Calculated properties

[r2SCAN+rVV10] Mo3Nb3SiGe (space group R3, rhombohedral): density of electronic states g(E) within roughly 0.2 eV on either side of the Fermi level = 0.359 states/eV per atom
[r2SCAN+D3(BJ)] Al2GaIn3N6 (100) surface (space group C2, monoclinic), 5.0 Å thick layer: calculated min. direct gap = 0.998 eV
[HSE06] Al2Mn2Ca4O11 (space group Fmmm, orthorhombic): max. abs. magnetic moment per Mn atom (within atomic spheres) = 2.46 μ_B
[r2SCAN+rVV10] Rb2PdCl3F (space group Amm2): average volume per atom = 27.3 Å³/atom
[r²SCAN] D019 Rh3Mo: ρa(300 K) = 20 μΩ·cm, c-axis resistivity at room temperature = 19 μΩ·cm
[G₀W₀@r2SCAN (with r2SCAN's spin-orbit coupling added)] HgC4F6 (space group P-1, triclinic): calculated G0W0+SOC direct band gap = 7.24 eV, calculated difference between the direct and fundamental band gaps (G0W0+SOC) = 0.30 eV
[HSE06] ReSSe (space group C2/m, monoclinic): calculated VBM–CBM gap = 0.00 eV [experimental value: ReSSe (alloy, P-1): optical gap 1.39 eV (exciton peak in optical absorption)]
[r2SCAN+rVV10] CePI (space group C2/m): magnitude of ms(Ce) with SOC = 0.98 μ_B
[r²SCAN] BeRh2Ti (100) surface (space group Fm-3m, cubic): work function Φ = 3.73 eV
[RS-DDH] HgCdS2 (space group I-42d, tetragonal), ε_biax = +0.5% in the (100) plane: calculated min. direct gap = 1.124 eV
[DD-r2SCANH] scheelite-type VScO4, ε_biax = +1% in the (001) plane: calculated min. direct gap = 4.322 eV [experimental value: unstrained VScO4 (I41/amd): optical gap 3.49 eV (77 K, lowest band of the luminescence excitation spectrum)]
[r2SCAN+U+rVV10] VMnK2Br6 (space group P2_1/c, monoclinic): Curie temperature TC = 24 K, TMF = 33 K, paramagnetic Curie–Weiss temperature = 29 K, energy width of the spin-wave spectrum = 9.0 meV, Dsw = 19 meV Å², Aex = 0.22 pJ/m
[r²SCAN] Zn6Cu5Ru (space group Immm, orthorhombic): formation energy from the elements = -0.09 eV/atom
[HSE06] SnAuAg (space group F-43m, cubic), neutral Au monovacancy (V_Au), 24-atom supercell: density of electronic states g(E) within roughly 0.4 eV on either side of the Fermi level = 0.335 states/eV per atom
[HSE06+SOC] CuInSiTe4 (space group I-4), electrons: 900 K Seebeck coefficient when doped to 1e+18 carriers per cubic centimeter = -690 μV K⁻¹, 900 K Seebeck coefficient when doped to 1e+19 carriers per cubic centimeter = -492 μV K⁻¹, 900 K Seebeck coefficient when doped to 1e+20 carriers per cubic centimeter = -298 μV K⁻¹, 900 K Seebeck coefficient when doped to 1e+21 carriers per cubic centimeter = -132 μV K⁻¹
[r²SCAN] GaRh3Mg3 (space group Cmmm, orthorhombic) (remark: metallic, and in good metals electrons carry most of the heat): ratio of bulk to shear moduli (K/G) = 1.87, speed of sound (longitudinal) = 5.25 km s⁻¹, vt = 2.93 km s⁻¹, mean sound speed = 3.26 km s⁻¹, θD = 384 K, minimal lattice thermal conductivity (k_min) = 0.96 W m-1 K-1